Simulation summary

Calculations on Ti2Ta4C3P3 (C2/c) with r2SCAN yield an occupied P 3p band center relative to the Fermi level of -4.30 eV.
With r²SCAN+rVV10, we obtain for PuLaCs2Se4 (P2/m, monoclinic) a magnetic polarization J of 0.21 T.
Calculations on Cu9Mn3La2P7 (P-6, hexagonal) with r2SCAN yield a σ_abs/V for a small spherical nanoparticle in water at λ = 400–700 nm of 11 μm²/μm³ and a σ_abs/V for a small spherical nanoparticle in water at λ = 700–1350 nm of 2.9 μm²/μm³.
Calculations on WFe3 (P4/mmm) with r2SCAN yield a wavelength of the reflectance dip of 410 nm and a dip reflectance of 53 %.
With r2SCAN, we obtain for CaLaCuAu (F-43m) a Bader volume averaged over Ca sites of 14.3 Å³, a Bader volume averaged over La sites of 23.4 Å³, a Bader volume averaged over Cu sites of 25.8 Å³ and a Bader volume averaged over Au sites of 33.3 Å³.
With r2SCAN, we obtain for Sc5Al (P4/mmm) a number of 3d electrons per scandium atom in filled states of 1.9, an occupied Sc 3d band center relative to the Fermi level of -0.98 eV, a number of 3p electrons per aluminum atom in filled states of 2.6 and an occupied Al 3p band center relative to the Fermi level of -2.21 eV.
Calculations on C9H7AgBF4N7 (P21/m, monoclinic) with r²SCAN+rVV10 yield a rate of change of the band gap with pressure of -52.3 meV/GPa, a theoretical hydrostatic deformation potential of the gap (dE_g/dlnV) of 1.03 eV, a theoretical hydrostatic deformation potential of the lowest direct gap (dE/d ln V) of 1.05 eV and a bulk modulus B of 19.8 GPa.
Calculations on BaZn2Al2 (I4/mmm) with r2SCAN yield an imaginary part of the interband dielectric function at 0.5 eV of 45, an imaginary part of the interband dielectric function at 0.75 eV of 24, an imaginary part of the interband dielectric function at 1 eV of 18, an imaginary part of the interband dielectric function at 1.25 eV of 18, an imaginary part of the interband dielectric function at 1.5 eV of 16 and an imaginary part of the interband dielectric function at 2 eV of 18.
Calculations on glaserite tripotassium sodium disulfate with r²SCAN shifted to the HSE06 gap yield an index of refraction at 589 nm for light polarized perpendicular to the c-axis of 1.55 and an index of refraction along c at a wavelength of 589 nm of 1.56. Measurements on K3Na(SO4)2 (P-3m1) find a refractive index of 1.487 (aphthitalite, at 589 nm, in the basal plane) and a refractive index of 1.498 (aphthitalite, at 589 nm, along c).
Calculations on the (11-20) surface of ZnO (R3m) (8.1 Å film) with LDA yield a surface EA of 4.41 eV. In the lab, ZnO (P63mc) shows a surface electron affinity of 4.38 eV ((11-20) face).
With r2SCAN, we obtain for Bi2Sr2O5 (P21/c, monoclinic) (300 K) a 50% thermal conductivity accumulation frequency at 100 nm grain size of 46 cm-1 and a 90% thermal conductivity accumulation frequency at 100 nm grain size of 267 cm-1.
With HSE06, we obtain for CuPt5 (P-62m, hexagonal) a V/N of 14.8 Å³ per atom.
With r²SCAN+rVV10, we obtain for PuCoBaSe3 (Cmcm, orthorhombic) a DOS(E_F) of 0.039 per eV per atom.
Calculations on Ge2MgSe2Te (Immm, orthorhombic) with SevenNet-0 (machine-learned potential) yield a softest optical mode frequency at q = 0 (negative if unstable) of -111.6 cm-1.
Calculations on the (11-20) surface of Nb3TiC3 (R3m, rhombohedral) (d_slab = 7.7 Å) with r2SCAN yield a work function φ of 3.47 eV.
With r2SCAN, we obtain for Cu5Ga3 (Cmcm) an imaginary part of the interband dielectric function at 0.5 eV of 71, an imaginary part of the interband dielectric function at 0.75 eV of 42, an imaginary part of the interband dielectric function at 1 eV of 27, an imaginary part of the interband dielectric function at 1.25 eV of 27, an imaginary part of the interband dielectric function at 1.5 eV of 29 and an imaginary part of the interband dielectric function at 2 eV of 23.
With r2SCAN, we obtain for a Re/InAlP2(001) Schottky contact a specific interface energy γ_i of 1.24 J/m².
Calculations on interstitial H in CaAl4O7 (C2/c) with HSE06 yield a (+/-) defect level above the top of the valence band of 4.04 eV and a (+/-) defect level below the bottom of the conduction band of 1.79 eV.
With r2SCAN, we obtain for RhMn4S8 (C2/m, monoclinic) (300 K) a frequency at 50% cumulative lattice thermal conductivity of 63 cm-1 and a frequency at 90% cumulative lattice thermal conductivity of 118 cm-1.
Calculations on interstitial Y in Y4Al2O9 (P21/c) with DD-RSH-CAM yield a (0/-) defect level above the top of the valence band of 6.61 eV, a (0/-) defect level below the bottom of the conduction band of 1.09 eV, a (-/2-) defect level above the top of the valence band of 6.91 eV, a (-/2-) defect level below the bottom of the conduction band of 0.79 eV, a (2-/3-) defect level above the top of the valence band of 6.93 eV and a (2-/3-) defect level below the bottom of the conduction band of 0.77 eV.
With r2SCAN, we obtain for ZnAu3Sc4 (R-3m, rhombohedral) an electric field gradient V_zz at Zn of -1.12 ×10²¹ V/m², an EFG asymmetry (Zn) of 0.00, an unsigned quadrupole coupling constant (QCC) of Zn of 3.32 MHz and a highest-frequency Zn NQR line of 0.995 MHz.
Calculations on glassy Zr–Mg–O (25.7 at.% Zr, 11.5 at.% Mg and 62.8 at.% O) with r²SCAN+rVV10 (remark: a learned potential made the glass) yield a mean Born charge of Mg of 2.17 e, a mean Born charge of O of -2.44 e and a mean Born charge of Zr of 5.01 e.
Calculations on W2TaN3 (P63mc, hexagonal) with MACE-MPA-0 (machine-learned potential) yield an E_f of -0.37 eV/atom.
With MACE-MPA-0 (machine-learned potential), we obtain for Hg3KRb2Sb2 (R-3m, rhombohedral) (remark: doubtful: it relaxed to a cell whose proportions differ from the given one's by over 8%; without LO-TO splitting) a top zone-centre optical mode of 124 cm-1.